hexagonal PdBaSb in P6_3/mmc; r2SCAN+rVV10; hyperbolic bandwidth 0.41 eV; interband ε2 averaged over 800–2500 nm 11
Ba2Ir3O10 in C2/m; DFT-HSE06; computed smallest valence-to-conduction band separation at the same k-point 0.67 eV
tetragonal NiFeCaP2 in I-4m2; DFT-r2SCAN; elastic stiffness C11 227 GPa; elastic stiffness C12 33.1 GPa; elastic stiffness C13 39.9 GPa; elastic stiffness C33 57.4 GPa; elastic stiffness C44 77.1 GPa; elastic stiffness C66 64.4 GPa
orthorhombic ordered Hf1.5Zr0.5Si in Fmm2; DFT-r2SCAN; computed band gap 0.00 eV
orthorhombic thallium dihydrogen phosphite (TlH2PO3) in Pna2_1; DFT-r2SCAN (remark: signs depend on the cell's orientation); SHG coefficient d32 1.05 pm/V; SHG coefficient d31 0.67 pm/V; SHG coefficient d33 0.44 pm/V
rhombohedral Ni3IrLu2 in R-3m; DFT-r2SCAN; softest optical mode frequency at q = 0 (negative if unstable) 88.77 cm-1
tetragonal GaRh4La2Ge3 in P-4m2; DFT-r2SCAN; plasma energy 3.69 eV; rms band velocity at the Fermi level 3.88 ×10⁵ m/s; resistivity–mean free path product (ρλ) 15.2 ×10⁻¹⁶ Ω m²; smallest intraband plasma frequency 2.05 eV; ωp,max 4.29 eV; ρλ product along the best axis 11.5 ×10⁻¹⁶ Ω m²
Ni2Rh3Pt3 in Pmmm; r2SCAN + SOC; spin magnetization 0.42 T
akdalaite (Al5O8H), (10-10) surface; DFT-r2SCAN (remark: on (10−10), next to Al and O); Ea(H2* dissociation, r2SCAN) 1.12 eV; r²SCAN barrier height Eb for dissociative chemisorption of gaseous H2 1.059 eV; DFT-r2SCAN transition-state energy for bond cleavage in H2 1.06 eV
rhombohedral In2Zn3Te6 in R3, electrons; r2SCAN + SOC; (S²σ/τ)_max at T = 300 K 17 ×10¹⁰ W/(m K² s); (S²σ/τ)_max at T = 600 K 39 ×10¹⁰ W/(m K² s); (S²σ/τ)_max at T = 900 K 54 ×10¹⁰ W/(m K² s)
monoclinic Zn3Cd3S2Se4 in Pm, +1.6% biaxial (001) strain at constant perpendicular cell length; DFT-r2SCAN; mean nearest-neighbour (NN) spacing 2.481 Å; minimum first-shell distance around Cd 2.565 Å; largest Cd–ligand distance in the first coordination shell 2.683 Å
2H-tungsten diselenide in P6_3/mmc, tungsten divacancy; DFT-HSE06 (remark: v_W–v_W(-3) may not be converged); association energy (Fermi energy at the conduction band edge, isolated defects minus complex) 1.04 eV
monoclinic BiGdO4 in C2/c; DFT-r2SCAN; Vzz at the Gd nucleus -9.19 ×10²¹ V/m²; η of the EFG at Gd 0.18; Gd quadrupolar coupling constant CQ (absolute value) 282 MHz; Gd NQR frequency ν_NQR (highest line) 142 MHz; Vzz at the Bi nucleus -18.9 ×10²¹ V/m²; η of the EFG at Bi 0.13
monoclinic SnSrSe2 in P2_1/c; DFT-HSE06; computed smallest valence-to-conduction band separation at the same k-point 1.53 eV; computed SOC-corrected band gap 1.43 eV; computed smallest same-k valence-to-conduction gap with SOC 1.48 eV
chalcopyrite AIS in I-42d; GLLB-SC; computed difference between the direct and fundamental band gaps (GLLB-SC) 0.00 eV
tetragonal PaOS in P4/nmm; DFT-r2SCAN; in-plane (ab) electron effective mass 4.4 mₑ; effective electron mass in the c direction 9.1 mₑ
rhombohedral AlSbO3 in R-3; DFT-r2SCAN; enthalpy of formation -2.38 eV atom⁻¹
tetragonal Sc2Ba3O5Te in P4/mmm; DFT-r2SCAN; computed derivative of the smallest direct gap with respect to ln V -3.31 eV; B 76.6 GPa
monoclinic AgLaCaSe3 in P2_1/m; DFT-r2SCAN; volume 27.2 Å^3/atom
orthorhombic ordered Mg0.5Zn0.5Se in Pna2_1, light: 405, lifetime: 1, gap: HSE06, bands: semilocal; a photovoltaic cell's simulation (drift-diffusion, with HSE06's gap and AMSET on r2SCAN's bands); ηPV (405 nm laser illumination) 65.5 %; open-circuit photovoltage under laser excitation at 405 nm 2.43 V; zero-bias spectral responsivity (SR) at a laser wavelength of 405 nm 321 mA/W; PV cell fill factor under monochromatic laser light at 405 nm 84 %
tetragonal GaAg2SrGe in I4mm; DFT-r2SCAN; avg. Bader vol. (Sr) 19.4 Å3; avg. Bader vol. (Ag) 22.4 Å3; avg. Bader vol. (Ga) 20.2 Å3; avg. Bader vol. (Ge) 23.7 Å3
NASICON-type AgHf2P3O12; DFT-r2SCAN; ΔE(VB1–VB2) 0.00 eV
monoclinic VSCl (201) surface in C2/m; r2SCAN+rVV10; surface formation energy 0.29 J/m²
monoclinic NbFeCa2O6 in P2_1/c; r2SCAN+U; electron effective mass m* 3.70 mₑ
K5Ag4TbCu4F32 in P4, (111) surface; DFT-r2SCAN; surface formation energy 0.33 J/m²
bcc Mo(110)/CsCl-type YbIn(110) interface; r2SCAN+rVV10; separation work 3.00 J/m²; smallest cross-interface atomic separation 2.83 Å; junction contact potential 1.13 eV
defect chalcopyrite Al2HgSe4, Hg antisite on the Al site, Wyckoff position 2b at (0, 0, 0.5); r2SCAN with HSE06 band edges (remark: further charges may be stable); transition level ε(+3/+1) measured from the VBM 0.34 eV; transition level ε(+3/+1) measured down from the CBM 2.07 eV; transition level ε(0/-1) measured from the VBM 0.78 eV; transition level ε(0/-1) measured down from the CBM 1.63 eV
rhombohedral Ti4Na3O8 (0001) surface in R-3m; DFT-r2SCAN; surface formation energy 0.65 J/m²
tetragonal Pd5BaSb4 in I-4, element: Ba; r2SCAN, harmonic; min. optical phonon freq. at Γ (DFT-r2SCAN, neg. if imag.) 34 cm-1; frequency of the top phonon branch at Γ at the r2SCAN level, ignoring LO-TO splitting 212 cm-1; ω_min at cell-doubling q-points (r2SCAN, negative if imaginary) 18 cm-1; softest unstable phonon frequency calculated with the r2SCAN functional (negative, or 0 if there is none) 0 cm-1; highest frequency in the r²SCAN phonon dispersion 219 cm-1; mean phonon wavenumber at the r²SCAN level 119 cm-1
monoclinic SnBa2Te2Se2 (10-1) surface in P2_1/m, terminated by Ba over Te, from the bulk band edges; r2SCAN+rVV10; surface ionization potential (IP) 4.26 eV
MgCuAgZn in F-43m; DFT-r2SCAN; enthalpy of formation -0.08 eV atom⁻¹
orthorhombic vanadium(V) oxide (V2O5) in Pnma; DFT-HSE06; computed smallest valence-to-conduction band separation at the same k-point 4.27 eV; computed SOC-corrected band gap 4.06 eV; vs observed: V2O5 (Pmmn): smallest direct gap 2.3 eV (powder, diffuse reflectance), band gap 2.17 eV (n-type, bulk oxide)